With DFT (r2SCAN), we obtain for Tl/4H-SiC (000-1) an interfacial energy of 2.25 J/m2. With r²SCAN+U, we obtain for SrNpBr6 in R-3 a per-atom electron population of the occupied Np(6d) states of 2.2, a per-atom electron population of the occupied Np(5f) states of 3.8, a band center ε_5f − E_VBM of occupied Np states of -1.06 eV, a per-atom electron population of the occupied Br(4p) states of 5.4 and a band center ε_4p − E_VBM of occupied Br states of -1.24 eV. With hybrid DFT (HSE06), we obtain for F migration by the vacancy mechanism in Ga2O3 in C2/m (β-phase, on O's site, paired with a vacancy of O, charge +3) (remark: The guest and the vacancy have formal charges of one sign, so they may repel, and be kept together only by the definition) an energy barrier for migration along [0 1 0] of 1.34 eV and a highest transition-state energy among solute hops of 1.34 eV. With hybrid DFT (HSE06), we obtain for YRu12B6 in R-3m a density of states within about 0.4 eV of the Fermi energy of 0.494 states/eV per atom. Calculations on RhV2S6 in C2/m with r²SCAN+rVV10 yield a Fermi-level density of states of 0.39 per eV per atom. Calculations on AgGaI4 in I-4 (at 3 GPa) with HISS yield a theoretical minimum direct band gap of 3.486 eV. Calculations on alpha-sodium cobalt oxide (-1% biaxial strain parallel to (0001)) with DFT (PBEsol) yield a softest optical mode frequency at q = 0 (negative if unstable) of 199.2 cm⁻¹, an orientation-averaged phonon thermal conductivity at room temperature of 38.39 W m⁻¹ K⁻¹, a κL perpendicular to c at room temperature of 50.65 W m⁻¹ K⁻¹, a lattice thermal conductivity in the c direction at room temperature of 13.87 W m⁻¹ K⁻¹ and an average κL at room temperature (isotopically pure) of 38.41 W m⁻¹ K⁻¹. When unstrained NaCoO2 (R-3m) is measured, the thermal conductivity is 37 W/(m K) (in the basal plane, 300 K). Calculations on beta-nickel oxalate (at a temperature of 600 K) with r²SCAN+U yield a wavenumber below which vibrational modes carry 50% of the heat current of 88 cm⁻¹ and a wavenumber below which vibrational modes carry 90% of the heat current of 219 cm⁻¹. With DFT (r2SCAN), we obtain for SrAuAs in P-6m2 (same cell size and shape as SrAuP) a density of states within about 0.2 eV of the Fermi energy of 0.192 states/eV per atom. Calculations on RbTlZnI4 in P21/m with r²SCAN+rVV10 yield an energy above the hull (EAH) of 7 meV atom⁻¹, an E_coh of 2.52 eV atom⁻¹, a mass density of 5.09 g/cm³ and a ΔEf with SOC of -0.961 eV atom⁻¹. Calculations on Ag3BiO6 in Cmmm with revTPSS yield a density of states within about 0.2 eV of the Fermi energy of 0.779 states/eV per atom. With hybrid DFT (HSE06), we obtain for the Re_W–V_Se complex in 2H-tungsten diselenide in P6_3/mmc a net spin moment at charge +1 of 0 μB, a net spin moment at charge 0 of 1 μB and a net spin moment at charge -1 of 0 μB. Calculations on CsTa3O6(SeO3)2 in P-3m1 with DFT (r2SCAN) yield an atomic volume of 15.8 Å³/atom. As measured, it has a volume of 15.47 Å³/atom (293 K, diffraction). With DFT (r2SCAN), we obtain for BaSi(PO4)2 in C2/m (at a temperature of 600 K) a lattice component of thermal conductivity (κl) of 2.9 W m⁻¹ K⁻¹, an isotopically pure lattice thermal conductivity of 2.9 W m⁻¹ K⁻¹, a lattice thermal conductivity including grain-boundary scattering (100 nm grains) of 2.7 W m⁻¹ K⁻¹, a lattice component of thermal diffusivity of 1.0 mm²/s, an isochoric volumetric heat capacity of 2.81 MJ/(m³ K) and an anharmonic linewidth/frequency (heat-capacity-weighted, %) of 3.8. With r²SCAN + SOC, we obtain for conduction electrons in LuCuS2 in P3m1 a Seebeck coefficient at 900 K and a carrier concentration of 1e+18 cm⁻³ of -766 μV K⁻¹, a Seebeck coefficient at 900 K and a carrier concentration of 1e+19 cm⁻³ of -568 μV K⁻¹, a Seebeck coefficient at 900 K and a carrier concentration of 1e+20 cm⁻³ of -371 μV K⁻¹ and a Seebeck coefficient at 900 K and a carrier concentration of 1e+21 cm⁻³ of -183 μV K⁻¹. Calculations on Cs2HAsO4·2H2O in P2_1/c with DFT (r2SCAN) yield an elastic constant C44 of 12.9 GPa, an elastic constant C55 of 15.5 GPa, an elastic constant C66 of 6.3 GPa, an elastic constant C15 of 9.1 GPa, an elastic constant C25 of -2.2 GPa and an elastic constant C35 of 6.6 GPa. With DFT (PBEsol), we obtain for CoPdCu2N in P4/mmm a net magnetization of 0.28 μ_B/atom. With r²SCAN + SOC, we obtain for conduction electrons in Hg2GeSe4 in I-4 (remark: The undoped crystal's own electrons and holes change the coefficient by 10 μV/K or more up to 10¹⁸ per cm³ at 900 K, and the second set's often at heavier doping and lower temperature too. Those values hang on the gap, and on giving electrons and holes the same relaxation time. r2SCAN usually makes a gap too narrow. HSE06 gives these bands a gap of 1.14 eV) a maximum PF/τ at room temperature of 1.2 ×10¹⁰ W/(m K² s), a maximum PF/τ at 600 K of 3.2 ×10¹⁰ W/(m K² s) and a maximum PF/τ at 900 K of 6.7 ×10¹⁰ W/(m K² s). Calculations on VFe2Ni in P4/mmm (at 2.5 GPa) with DFT (PBEsol) (remark: doubtful) yield a softest optical mode frequency at q = 0 (negative if unstable) of 220.3 cm⁻¹. With r²SCAN+U+rVV10, we obtain for LiFe2I2Br6 in P-1 an atomic volume of 34.0 Å³/atom. Calculations on Pd2Pt3B2 in C2/m with DFT (r2SCAN) yield a mean net atomic charge of Pd from Bader analysis of 0.02 e, a mean net atomic charge of Pt from Bader analysis of -0.30 e and a mean net atomic charge of B from Bader analysis of 0.43 e. With r²SCAN+U+rVV10, we obtain for Hg2CrF8 in C2/m a net magnetization of 0.15 T. Calculations on LiLa2NpS6 in P2_1/c with r²SCAN shifted to the HSE06 gap yield a static index of refraction (electronic only) of 2.60, an optical permittivity ε_opt of 6.79, a 589 nm refractive index of 2.95, a Δn (long-wavelength limit) of 0.081, a birefringence at 589 nm of 0.242 and a photon energy hν at the 1 per micron onset of direct absorption of 1.86 eV. Calculations on Ca2LaPd9 in R-3m with DFT (r2SCAN) yield a Fermi-level density of states of 0.59 per eV per atom. With DFT (r2SCAN), we obtain for Ta5Mo2 in I4/mmm a softest optical mode frequency at q = 0 (negative if unstable) of 45.70 cm⁻¹. With r²SCAN+U shifted to the HSE06 gap, we obtain for Na2VF5 in C2/c a refractive index along the c axis at 589 nm of 1.39, a refractive index along the b axis at 589 nm of 1.44 and an index of refraction for 589 nm light polarized perpendicular to the bc-plane of 1.44. With r²SCAN+rVV10, we obtain for Fm-3m SnTe(100) on Pnma Sr3GeO(010) a work of separation (WoS) of 0.933 J/m2, a shortest interfacial contact distance of 2.07 Å and an interface dipole Δ of 1.86 eV. With DFT (r2SCAN), we obtain for Na2HAsO4 in P21 a ΔHf of -1.67 eV atom⁻¹. With r²SCAN+U+rVV10 shifted to the HSE06 gap, we obtain for PbMnCl5 in C2/c a theoretical absorption onset energy minus bandgap of 0.34 eV, a photon energy hν at the 10 per micron onset of direct absorption of 2.98 eV, a direct contribution to the absorption coefficient at 589 nm of 0.00 per μm and a η_max of an ideal 0.5 μm thick solar cell (direct transitions only) of 12.5 %. Calculations on a Hf2V3Fe(10-10) slab in P6_3/mmc (8.9 Å slab) with HSEsol (remark: doubtful: it includes the strain energy of another functional's geometry) yield a γ_surf of 2.65 J/m2. With DFT (r2SCAN), we obtain for Ba2RhIr3O12 in C2 a closest Ir–O contact distance of 1.88 Å, a closest Rh–O contact distance of 1.94 Å and a closest Ba–O contact distance of 2.70 Å. With DFT (r2SCAN), we obtain for La9Sn3N2 in P-3m1 an electric field gradient asymmetry η at the nitrogen nucleus of 0.00.